DFT results

crystal & space group & system & functional & result & experimental value \\
\hline
Ni2RhS4 & P-1 & - & r2SCAN & ΔH$_{f}$ -0.49 eV per atom & - \\
tetragonal BaIn$_{2}$Te$_{4}$ & P4/nbm, no. 125 & - & r2SCAN+rVV10 & compression modulus 24 GPa & - \\
Li2SiF6 & P42/mnm & - & HSE06 & theoretical E$_{g}$ 10.82 eV & - \\
CuSeO4 & C2221 & - & r2SCAN+U & local magnetic moment on Cu 0.74 Bohr magnetons & CuSeO4 (Pnma): ordered moment = 0.9 μB (for Cu, give or take 0.1, at 7.2 K, by neutron diffraction, on a powder) \\
hexagonal MoN(10$\bar{1}$0)/tetragonal ZrAl$_{3}$(001) & - & - & r2SCAN+rVV10 & work of separation W$_{sep}$ 3.72 J/m^2; shortest distance across the interface 1.96 Å & - \\
InS & Pnnm & at 600 K & r2SCAN & median phonon group velocity (heat-carrying modes, κ$_{max}$ direction) 1.6 km s⁻¹; median phonon scattering time for heat-carrying modes in the direction of best heat conduction 18 ps & - \\
Zr2AlO & P63/mmc & - & r2SCAN+rVV10 & electronic DOS in a window of about ±0.2 eV centered on the Fermi energy 0.567 states/eV per atom & - \\
cubic V$_{7}$Ag & Im$\bar{3}$m, no. 229 & - & r2SCAN & Poisson's ratio (Hill) 0.380; longitudinal sound speed in the polycrystalline material 5.998 km s⁻¹; polycrystalline shear wave velocity 2.641 km s⁻¹; elastic-constant Debye temperature T$_{D}$ 371.3 K & - \\
orthorhombic arsenic pentoxide & - & - & r2SCAN & first moment of the normalized arsenic partial phonon density of states 323 cm-1; first moment of the normalized oxygen partial phonon density of states 504 cm-1 & - \\
orthorhombic Zr$_{6}$FePt$_{2}$ & Amm2, no. 38 & - & r2SCAN & compression modulus 134 GPa & - \\
delafossite-type copper tantalum nitride & - & - & r2SCAN & distance to the convex hull 149 meV atom⁻¹; cohesive energy per atom 6.06 eV per atom; calculated density 9.15 g cm⁻³; energy of formation including the spin-orbit interaction -0.698 eV per atom & - \\
cubic GeAs$_{4}$S$_{8}$ & F$\bar{4}$3m, no. 216 & - & r2SCAN+rVV10 & ΔH$_{f}$ -0.15 eV per atom & - \\
monoclinic CuMg(SeO$_{4}$)$_{2}$ & P2$_{1}$/c, no. 14 & - & r2SCAN & energy separation to the next valence band of the same spin 0.03 eV & - \\
monoclinic ordered ZnSnAs$_{1.5}$P$_{0.5}$ & C2, no. 5 & conduction-band electrons & HSE06 + spin-orbit coupling & thermopower at 600 K for a doping level of 1e+18 cm⁻³ -251 μV K⁻¹; thermopower at 600 K for a doping level of 1e+19 cm⁻³ -111 μV K⁻¹; thermopower at 600 K for a doping level of 1e+20 cm⁻³ -121 μV K⁻¹ & - \\
rhombohedral Cs$_{4}$CdF$_{6}$ & R$\bar{3}$c, no. 167 & - & HSE06 & theoretical E$_{g}$ 6.73 eV & - \\
monoclinic ZnSnAsP & Cc, no. 9 & - & r2SCAN + spin-orbit coupling & depth of the split-off band below the valence-band maximum 0.19 eV; spin splitting of the valence band 15 meV; linear-in-k valence-band spin-splitting parameter 0.54 eV Å; conduction-band spin splitting 0.00 meV; spin-splitting parameter α of the conduction band 0.37 eV Å & - \\
β-gallium(III) selenide & Cc, no. 9 & uniaxially strained by +1% along [010], zero transverse strain & TASK & theoretical direct band gap 2.369 eV & unstrained Ga2Se3 (β, Cc): band gap = 1.98 eV (300 K, electrical) \\
orthorhombic YbAuCd & Pnma, no. 62 & - & r2SCAN & second-order elastic constant C$_{44}$ 36.4 GPa; second-order elastic constant C$_{55}$ 21.0 GPa; second-order elastic constant C$_{66}$ 37.5 GPa & - \\
hexagonal CrV$_{4}$S$_{8}$ & P6$_{3}$/mmc, no. 194 & - & r2SCAN shifted to the HSE06 gap & static index of refraction (electronic only) 4.27; optical permittivity ε$_{opt}$ 18.3; index of refraction at 589 nm 3.56; static electronic birefringence 0.773; Δn(589 nm) 0.763; photon energy at which the direct absorption coefficient reaches 1 μm⁻¹ 0.97 eV & - \\
trigonal Fr$_{2}$GeF$_{6}$ & P$\bar{3}$m1, no. 164 & - & r2SCAN & conduction-band effective mass parallel to the ab plane 0.47 m0; effective electron mass in the c direction 0.44 m0 & - \\
rhombohedral YHf$_{2}$Zn$_{9}$ & R$\bar{3}$m, no. 166 & - & r2SCAN & average Bader charge of Y 1.60 e; average Bader charge of Hf 1.18 e; average Bader charge of Zn -0.44 e & - \\
monoclinic Y$_{2}$Ni$_{7}$Zn$_{3}$ & P2/m, no. 10 & - & r2SCAN & intraband plasma frequency 3.27 eV; root-mean-square Fermi velocity 3.30 ×10⁵ m/s; ρ·λ 16.9 ×10⁻¹⁶ Ω m²; minimum plasma energy ħω_p 3.02 eV; ħω_p (max) 3.55 eV; ρ × λ (best axis) 13.7 ×10⁻¹⁶ Ω m² & - \\
cubic Pt$_{3}$Pb & Pm$\bar{3}$m, no. 221 & fixed Pt$_{3}$Al cell & rSCAN & electronic DOS in a window of about ±0.2 eV centered on the Fermi energy 0.238 states/eV per atom; average Fermi velocity 3.666 10⁵ m/s & - \\
tetragonal LaPdGa$_{6}$ & P4/mmm, no. 123 & - & r2SCAN & unscreened free-carrier plasma energy ħω_p 4.75 eV; minimum unscreened plasma energy over polarizations 3.49 eV; energy of the lowest-lying plasmon 13.89 eV; fraction of incident sunlight absorbed by an opaque specimen 37 %; fraction of daylight transmitted by a 10-nm-thick film 20 %; spectral extent of optical hyperbolicity 0.00 eV & - \\